wurtzite CdS: calculated and measured properties

### Band gap
| source | value | notes |
|---|---|---|
| measured | 2.42 eV | bulk |
| GW (G₀W₀@r²SCAN) | 2.43 eV | calculated |
| HLE17 | 2.23 eV | calculated |
| DFT-LDA | 0.93 eV | calculated |
| MS-B86bl | 1.51 eV | calculated |
| r²SCAN with spin-orbit coupling, on the r²SCAN+rVV10 structure | 1.66 eV | calculated |
| HSE06 hybrid DFT | 2.19 eV | calculated |
| GLLB-SC | 2.39 eV | calculated |
| GW (G₀W₀@LDA) | 1.99 eV | calculated |
| PBEsol+D3(BJ) | 1.05 eV | calculated |
| DD-RSH-CAM with spin-orbit coupling | 2.77 eV | calculated |
| PBE0, on the r²SCAN+rVV10 structure | 2.87 eV | calculated |
| PBEsol-1/2, on the r²SCAN+rVV10 structure | 2.62 eV | calculated |
| GW (G₀W₀@PBEsol) | 1.98 eV | calculated |
| mBJ | 2.69 eV | calculated |

### Grüneisen parameter at 300 K
| source | value | notes |
|---|---|---|
| measured | -0.8 | wurtzite, low-temperature limit, from thermal expansion |
| GGA-PBEsol | 0.424 | calculated |
| r²SCAN+rVV10 | 0.35 | calculated |
| PET-OMAD-S (machine-learned potential) | 0.437 | calculated |

### Heat capacity at 300 K
| source | value | notes |
|---|---|---|
| measured | 47.3 J/(mol K) | heat capacity, wurtzite, 300 K |
| measured | 48.7 J/(mol K) | heat capacity, 298 K |
| measured | 47.38 J/(mol K) | heat capacity |
| GGA-PBEsol | 46.34 J/(K mol CdS) | calculated |
| r²SCAN+rVV10 | 46.4 J/(K mol CdS) | calculated |
| PET-OMAD-S (machine-learned potential) | 46.42 J/(K mol CdS) | calculated |

### Poisson's ratio
| source | value | notes |
|---|---|---|
| measured | 0.38 | hexagonal, 293 K, polycrystal average from single-crystal data |
| measured | 0.364 | isotropic average of measured elastic constants |
| vdW-DF2 | 0.353 | calculated |
| WC | 0.389 | calculated |
| PET-OMat-S+D3(BJ) (machine-learned potential) | 0.376 | calculated |
| vdW-DF3-opt2 | 0.376 | calculated |
| GGA-PBEsol | 0.371 | calculated |
| DFT-LDA | 0.376 | calculated |
| optB86b-vdW | 0.378 | calculated |
| r2SCAN meta-GGA | 0.372 | calculated |
| PBE0 | 0.36 | calculated |
| HSE06 hybrid DFT | 0.359 | calculated |
| PBE+D3(BJ) | 0.376 | calculated |
| GGA-PBE | 0.355 | calculated |
| LAK | 0.36 | calculated |
| revTPSS | 0.375 | calculated |

### C33
| source | value | notes |
|---|---|---|
| measured | 91.83 GPa | B4 (α-ZnS type), 300 K |
| measured | 93.8 GPa | hexagonal, class 6mm |
| measured | 93.6 GPa | - |
| measured | 93.7 GPa | wurtzite |
| vdW-DF3-opt2 | 90 GPa | calculated |
| HSE06 hybrid DFT | 92.9 GPa | calculated |
| SevenNet-0 (machine-learned potential) | 83.53 GPa | calculated |
| r²SCAN0 | 97.3 GPa | calculated |
| B3LYP | 90 GPa | calculated |
| PBE0 | 93.9 GPa | calculated |
| PET-OMAD-S+D3(BJ) (machine-learned potential) | 97.99 GPa | calculated |
| r²SCANh | 94.5 GPa | calculated |
| DFT-LDA | 103 GPa | calculated |
| r2SCAN meta-GGA | 92.7 GPa | calculated |
| PBE+rVV10L | 88.88 GPa | calculated |
| LDA+U | 104.2 GPa | calculated |
| GGA-PBE | 86.07 GPa | calculated |
| OFR2 | 92.3 GPa | calculated |

### Thermal expansion at 300 K
| source | value | notes |
|---|---|---|
| measured | 4 10⁻⁶/K | hexagonal, 300 K |
| GGA-PBEsol | 3.568 10⁻⁶/K | calculated |
| PET-OMAD-S (machine-learned potential) | 3.767 10⁻⁶/K | calculated |
| r²SCAN+rVV10 | 2.9 10⁻⁶/K | calculated |